Compound & Space group & System & Functional & Volume per atom [Å³ per atom] & measured \\
\hline
Mo9V4N14 & #176 & - & DFT-r2SCAN & 9.8 & - \\
AlLa3Te6 & #36 & - & r2SCAN+rVV10 & 35.8 & - \\
SrH4P2O6 & #2 & - & r2SCAN+rVV10 & 11.3 & volume = 11.73 Å³/atom (diffraction) \\
GaTl2K3Br6 & #12 & - & r2SCAN+rVV10 & 34.6 & - \\
Ti2ZrScSb2 & #107 & - & DFT-PBEsol & 20.1 & - \\
W2TiTa3C3 & #156 & - & MACE-MPA-0 (machine-learned potential) & 13.2 & - \\
CoHgKCl5 & #15 & - & r2SCAN+U+rVV10 & 26.7 & - \\
BiZnBaSb & #139 & - & DFT-r2SCAN & 31.4 & - \\
TaSnCu2Te5 & #2 & - & r2SCAN+rVV10 & 28.7 & - \\
rubidium uranate & #139 & - & DFT-r2SCAN & 19.0 & - \\
Zn5Ni2Ti4 & #10 & - & DFT-r2SCAN & 14.5 & - \\
corundum-type Ta2Mg4O9 & #165 & - & rVV10 & 11.1 & volume = 10.82 Å³/atom (diffraction) \\
TiCoPt & Cmcm & - & DFT-r2SCAN & 13.8 & - \\
AlPt2 & #51 & -3% biaxial strain in the (100) plane & DFT-PBEsol & 14.0 & - \\
titanium(III) oxide & #9 & - & r2SCAN+U & 11.4 & Ti2O3 (R-3c): volume = 10.53 Å³/atom (diffraction) \\
AuPd2Ca8 & #8 & - & DFT-r2SCAN & 31.5 & - \\
TiZrCa2O6 & #123 & - & LDA+U & 12.4 & - \\
CdCuGe2As4 & #82 & -1.2% biaxial strain in the (001) plane & PET-MAD-S 1.6 (machine-learned potential) & 23.0 & - \\
Co2UN2 & P21/c & - & DFT-r2SCAN & 11.7 & - \\
CsK2Br3 & Immm & - & DFT-r2SCAN & 40.6 & - \\
Tl3RbCs2I6 & #12 & -3.6% biaxial strain in the (001) plane & DFT-r2SCAN & 48.4 & - \\
Ag2SnGeCl6 & R3 & - & DFT-PBEsol & 26.2 & - \\
C8N2F4 & #19 & - & r2SCAN+rVV10 & 12.5 & volume = 13.27 Å³/atom (100 K, diffraction) \\
MgY2ZnCd3 & Cm & - & PET-MAD-S 1.6 (machine-learned potential) & 23.1 & - \\
IrTeI & #11 & - & r2SCAN+rVV10 & 27.9 & - \\
CuCoLaGe2 & #119 & - & DFT-r2SCAN & 17.9 & - \\
tetragonal zinc phosphide & - & at 15 GPa & DFT-PBEsol & 15.3 & Zn3P2 (P42/nmc) at ambient pressure: volume = 18.59 Å³/atom (diffraction) \\
Ta5P4 & #87 & - & DFT-r2SCAN & 17.5 & - \\
HfLi2K2S4 & #12 & - & DFT-r2SCAN & 21.3 & - \\
Sc2Au4ZnIn & R-3m & - & DFT-r2SCAN & 18.3 & - \\
InScN2 & #156 & -3% uniaxial strain along [1-100] & PET-OMat-S (machine-learned potential) & 15.1 & - \\
lanthanum nickel manganite & #14 & - & r2SCAN+U & 11.7 & - \\